As measured, Rb2Se (Fm-3m) has a volume of 42.97 Å³/atom (diffraction). Calculations on antifluorite Rb2Se [Fm-3m] with WC yield a volume per atom of 41.9 Å^3/atom.